At the r²SCAN level, La2TiPt4Sn3 (P-4m2) shows a formation energy relative to the convex hull of 82 meV per atom, an E_coh of 5.48 eV/atom, a DOS at EF of 0.60 per eV per atom, a Sommerfeld constant without mass enhancement of 14.2 mJ/(mol K²), a ρ of 10.93 g/cc and a formation enthalpy with spin-orbit coupling of -0.959 eV/atom.
According to r²SCAN, orthorhombic Y3SeO7 (C222_1) has a formation energy relative to the convex hull of 118 meV per atom, an E_coh of 5.99 eV/atom, a DOS at EF of 0.15 per eV per atom, a Sommerfeld constant without mass enhancement of 4.0 mJ/(mol K²) and a ρ of 5.33 g/cc.
At the r²SCAN level, Ce2IrIn8 (P4/mmm) shows a formation energy relative to the convex hull of 0.0 meV per atom, an E_coh of 3.65 eV/atom, a DOS at EF of 0.47 per eV per atom, a Sommerfeld constant without mass enhancement of 12.2 mJ/(mol K²), a ρ of 8.56 g/cc and a formation enthalpy with spin-orbit coupling of -0.539 eV/atom. When it is measured, the Sommerfeld coefficient is 1397 mJ/(mol K²) (from the heat capacity, on a single crystal).
At the r²SCAN level, orthorhombic AlAu4Cu (Cmmm) shows a formation energy relative to the convex hull of 62 meV per atom, an E_coh of 3.66 eV/atom, a DOS at EF of 0.30 per eV per atom, a Sommerfeld constant without mass enhancement of 4.32 mJ/(mol K²), a ρ of 14.19 g/cc and a formation enthalpy with spin-orbit coupling of -0.144 eV/atom.